Computed values

HSE06 hybrid DFT gives orthorhombic B₂Ga₂Na₂O₇ (Ama2, orthorhombic) a volume of 12 Å^3/atom.
r2SCAN+rVV10 predicts that monoclinic Ag₂InLi₄ (C2/m, monoclinic) has a volume of 17 Å^3/atom.
r2SCAN meta-GGA predicts that LuSeCl (Pmmn) has a volume of 28 Å^3/atom.
r2SCAN+rVV10 gives orthorhombic O₂PRb₃S₂ (Pnma, orthorhombic) a volume of 25 Å^3/atom.
r2SCAN+rVV10 gives tetragonal AuCdCs₃H₄ (I4/mcm, tetragonal) a volume of 29 Å^3/atom.
r2SCAN+D4 gives triclinic Te₂O₅ (ditellurium pentoxide) (P1̄, triclinic) a volume of 13 Å^3/atom. Experiment gives Te2O5 (P21) a volume of 13.85 Å³/atom (diffraction).
r2SCAN+D4 gives LuBiO2Se (P21/m) a volume of 19 Å^3/atom.
r2SCAN meta-GGA gives ScPb (P4/mmm) a volume of 24 Å^3/atom.
DFT (PBEsol) predicts that trigonal Al₂AsP (P3m1, trigonal) (+2.4% biaxial strain parallel to (112̄0)) has a volume of 22 Å^3/atom.
r2SCAN meta-GGA predicts that natisite-type GeNa₂O₅Ti has a volume of 13 Å^3/atom. Experimentally, GeNa2O5Ti (P4/nmm) has a volume of 12.71 Å³/atom (diffraction).
SevenNet-l3i5 (machine-learned potential) predicts that CrC2 (P6222) (remark: doubtful: it relaxed to a cell whose proportions differ from the given one's by over 8%) has a volume of 8 Å^3/atom.
DFT (PBEsol) predicts that monoclinic Cl₇Li₃Sn₂ (Cm, monoclinic) has a volume of 21 Å^3/atom.
rev-vdW-DF2 predicts that rhombohedral GeSb₂Te₄ (GST124) (R3m, rhombohedral) has a volume of 31 Å^3/atom.
DFT (PBEsol) predicts that tetragonal SnS₂ (tin disulfide) (I4̄2d, tetragonal) has a volume of 28 Å^3/atom.
r2SCAN+rVV10 gives orthorhombic Ag₂CdGeS₄ (Pmn2₁, orthorhombic) a volume of 23 Å^3/atom.
HSE06 hybrid DFT gives triclinic Li₃Lu₃O₁₂Te₂ (P1, triclinic) a volume of 11 Å^3/atom.
DFT-LDA predicts that trigonal Bi₂H₂INa (P3̄m1, trigonal) has a volume of 26 Å^3/atom.
r2SCAN+rVV10 predicts that K6Po2Te (I4/mmm) (no spin) has a volume of 47 Å^3/atom.
r2SCAN+rVV10 predicts that orthorhombic C₆La₂Sr (Fmmm, orthorhombic) has a volume of 17 Å^3/atom.
DFT (PBE) predicts that tetragonal GaInN₂ (P4̄m2, tetragonal) (-1% biaxial strain parallel to (110)) has a volume of 14 Å^3/atom.
vdW-DF-C09 predicts that tetragonal CdTi₂ (I4/mmm, tetragonal) (+0.8% biaxial strain parallel to (001)) has a volume of 18 Å^3/atom. In the lab, unstrained CdTi2 (I4/mmm) shows a volume of 18.36 Å³/atom (diffraction).
r2SCAN meta-GGA gives Pt2Si (I4/mmm) a volume of 15 Å^3/atom. As measured, it has a volume of 15.49 Å³/atom (diffraction).
r2SCAN meta-GGA predicts that orthorhombic F₆InMo (Imma, orthorhombic) has a volume of 21 Å^3/atom.
r2SCAN+rVV10 predicts that CsGaI4 (I-42m) has a volume of 50 Å^3/atom.